Computed values

## tetragonal ScPtGa5 (P4/mmm)
DFT (r2SCAN) results
wavelength of the reflectance dip: 700 nm
R at the reflectance dip: 56 %

## monoclinic Ba2ErCl7 (P2_1/c)
r2SCAN and r2SCAN+rVV10 results
ion-clamped dielectric constant: 3.18
ionic permittivity: 5.54
refr. index: 1.78
refractive index anisotropy (Δn): 0.021
R (below Eg): 0.079
high-frequency polarizability α∞: 27.4 Å³ per formula unit

## Pd3Au4Cu (C2/m), (010) surface, 8.0 Å film
PET-MAD-S 1.6 (machine-learned potential) results
surface formation energy: 1.36 J/m²

## monoclinic Tl3PmEr2Se6 (C2/m)
r2SCAN+rVV10 results
electron DOS effective mass: 3.5 m_0
effective density of states in the conduction band at room temperature: 1.6e+20 cm⁻³
energy difference between the first and second conduction bands: 0.03 eV
hole eff. mass: 0.28 m_0
valence-band density-of-states effective mass: 0.30 m_0
effective density of states in the valence band at room temperature: 4.2e+18 cm⁻³

## orthorhombic NiGaAlO4 (Imma)
r2SCAN+U results
E above hull: 0.0 meV atom⁻¹
volumetric mass density: 5.39 g/cc

## monoclinic Mg5ZnO6 (C2/m)
DFT (r2SCAN) results
r2SCAN-calculated gap in the absence of spin-orbit effects: 4.46 eV

## trigonal Nb3Co8Pt (P3m1)
PET-OMat-S (machine-learned potential) results
lowest Γ-point phonon frequency excluding acoustic modes (imaginary reported as negative): 58.20 1/cm

## tetragonal La3Si6N11 (P4bm), (111) face, terminated by 2 N, with 2 Si beneath, from the bulk band edges
DFT (r2SCAN) results
E_vac − E_CBM: 2.40 eV

## fluorite-type barium chloride, holes
r2SCAN + spin-orbit coupling results
maximum PF/τ at room temperature: 50 ×10¹⁰ W/(m K² s)
maximum PF/τ at 600 K: 80 ×10¹⁰ W/(m K² s)
maximum PF/τ at 900 K: 90 ×10¹⁰ W/(m K² s)

## rhombohedral GaCr(BO3)2 (R-3), (10-14) face, terminated by 2 O, with GaCrB2O2 beneath, from the bulk band edges
r2SCAN+U results
valence band maximum below the vacuum level: 7.45 eV

## triclinic calcium pyrovanadate (Ca2V2O7) (P-1)
DFT (r2SCAN) results
volumetric mass density: 3.38 g/cc
energy relative to competing phases: -46 meV atom⁻¹
E_coh: 6.05 eV per atom

## melt-quenched amorphous Si2N2O, oxygen interstitial
hybrid DFT (HSE06) results
remark: this method missed its lab check in oxides; a learned potential made the glass; only 3 of 6 sites gave a value
spread (1σ) across sites of the vertical defect level above Ev for charge +1 to 0: 0.61 eV

## hexagonal TiCoGe (P-62m), biaxial ε∥ = +3.6%, (0001) plane
DFT-LDA results
net magnetic moment μ: 0.20 Bohr magnetons per atom

## monoclinic La8RhPt2 (C2/m)
DFT (r2SCAN) results
net spin magnetic moment including spin–orbit interaction: 1.18 μB per formula unit

## CaSnO3 (R-3), -3% uniaxial strain along [11-20]
MACE-MPA-0 (machine-learned potential) results
remark: without LO-TO splitting
highest Γ-point phonon frequency: 590 1/cm

## monoclinic C10H6Br2Cl4CuN2 (C2/c)
r2SCAN+rVV10 results
net magnetic moment μ: 0.00 Bohr magnetons per atom

## monoclinic C16H20O2P2 (P2_1/c)
r2SCAN+rVV10 results
E above hull: 187 meV atom⁻¹
E_coh: 4.70 eV per atom
volumetric mass density: 1.36 g/cc

## orthorhombic Gd2CoSn4 (Pnma), double counting: fixed, bands: pbesol, kelvin: 600
PBEsol+DMFT at 600 K with a fixed double counting results
spectral weight on magnetic ions normalised to the total at the poorer edge of the DMFT energy gap, assigned 0 if there is no gap or a broad band sets it: 0.00 %

## orthorhombic ScPtAl2 (Cmcm)
DFT (r2SCAN) results
magnitude of e²qQ/h at the Al site: 5.32 MHz
highest Al NQR frequency: 1.59 MHz

## RbSr2PuBr8 (P2/m)
r2SCAN+rVV10 results
formation energy per atom: -2.13 eV per atom

## tetragonal BaPd3Ga4 (P4/mmm), gold replacing palladium (8-fold site), with 16.7% gold
DFT (r2SCAN) results
average DOS within approximately ±0.4 eV of the Fermi level: 0.404 states/eV per atom

## trigonal Rb3NaW2O8 (P-3m1)
DFT (r2SCAN) results
frequency ω of the strongest infrared-active mode: 834 1/cm
integrated intensity of the strongest infrared absorption band: 2192 km/mol
IR intensity summed over all modes: 4660 km/mol
highest LO frequency of the IR-active modes: 953 1/cm

## LaSc5Rh4 (P4/mmm)
DFT (r2SCAN) results
5d-projected local density of states at the Fermi level per eV per lanthanum atom: 1.22
4f-projected local density of states at the Fermi level per eV per lanthanum atom: 0.16
3d-projected local density of states at the Fermi level per eV per scandium atom: 0.37
4d-projected local density of states at the Fermi level per eV per rhodium atom: 0.28

## rhombohedral Sc2Mg3 (R-3m)
DFT (r2SCAN) results
density of states at the Fermi level: 0.66 per eV per atom

## rhombohedral InGa3P4 (R3m)
DFT (r2SCAN) results
lowest Γ-point phonon frequency excluding acoustic modes (imaginary reported as negative): 54.39 1/cm
average ε∞: 9.540
n∞ (orientational average): 3.089

## rhombohedral platinum disulfide (PtS2) (R-3m), phosphorus replacing sulfur
r2SCAN+rVV10 with HSE06 band edges results
relaxation energy for hole capture in charge state -1: 0.12 eV
average phonon energy for hole capture in charge state -1: 30 meV

## ScNbO4 (I41/a)
DFT (r2SCAN) results
theoretical Eg (direct): 4.09 eV
experiment: ScNbO4 (P2/c): optical gap 4.8 eV (from a fit with excitons, not a Tauc plot, at room temperature, by diffuse reflectance, on a powder)

## Sr3BiN (Pm-3m), elements: metals
DFT (r2SCAN) results
lowest energy change on exchanging the positions of two dissimilar atoms: 7.17 eV

## orthorhombic La5Sn2P2 (Cmce)
r2SCAN+rVV10 results
EFG Vzz (Sn): 14.8 ×10²¹ V/m²
tin electric field gradient (EFG) asymmetry parameter: 0.32
EFG Vzz (P): -2.09 ×10²¹ V/m²
phosphorus electric field gradient (EFG) asymmetry parameter: 0.75

## Sr4In3Al (Pmm2), +3.6% shear strain between [100] and [001]
DFT-LDA results
average DOS within approximately ±0.2 eV of the Fermi level: 0.632 states/eV per atom
energy relative to the unstrained structure: 1.096 meV atom⁻¹
shear component of the stress tensor: 0.283 GPa

## tetragonal Hf3Te2 (I4/mmm), ε_biax = +1.5% in the (001) plane, all other strains zero
r2SCAN+D3(BJ) results
remark: doubtful
energy relative to the unstrained structure: 7.723 meV atom⁻¹

## triclinic iron(II) dithionate (FeS2O6) (P-1)
r2SCAN+U results
bulk modulus B: 34 GPa